Computed values

EAM (force field) run on face-centered cubic tungsten finished: cell volume per atom = 17.5 Å3/atom [lab value: W (Im-3m): volume 15.85 Å³/atom (diffraction)]
DFT (r2SCAN) run on Pd6AgGa in P4/mmm finished: ratio of absorption cross-section to particle volume for a small sphere suspended in water at wavelengths of 400 to 700 nm = 20 μm²/μm³, ratio of absorption cross-section to particle volume for a small sphere suspended in water at wavelengths of 700 to 1350 nm = 4.6 μm²/μm³
r2SCAN+rVV10 with HSE06 band edges run on cubic Rb2PbCl6(100) with a cubic NaF(100) overlayer finished: barrier height for holes going from NaF to Rb2PbCl6 = -1.61 eV, barrier height for electrons going from Rb2PbCl6 to NaF = 4.95 eV
DFT (r2SCAN) run on V2AuS4 in Imm2, (110) face, 9.2 Å film finished: E_surf = 0.96 J/m²
DFT-LDA run on Ca2RuCoSn4 in Amm2 (remark: doubtful: it includes the strain energy of another functional's geometry) finished: heat of formation = -0.46 eV/atom
DFT (r2SCAN) run on CrRhSn2 in Amm2 finished: heat of formation = -0.26 eV/atom
DFT (PBEsol) run on Y3Pd2In3 in P-62m, -0.8% biaxial strain in the (0001) plane finished: electronic DOS in a window of about ±0.2 eV centered on the Fermi energy = 0.617 states/eV per atom, strain energy E_s = 1.260 meV/atom, mean in-plane stress (negative in compression) = -0.982 GPa
SevenNet-0 (machine-learned potential) run on Zr6CN5 in C2/m, +2% uniaxial strain along [010], other dimensions held finished: strain energy E_s = 5.674 meV/atom, uniaxial stress σ (positive in tension) = 7.162 GPa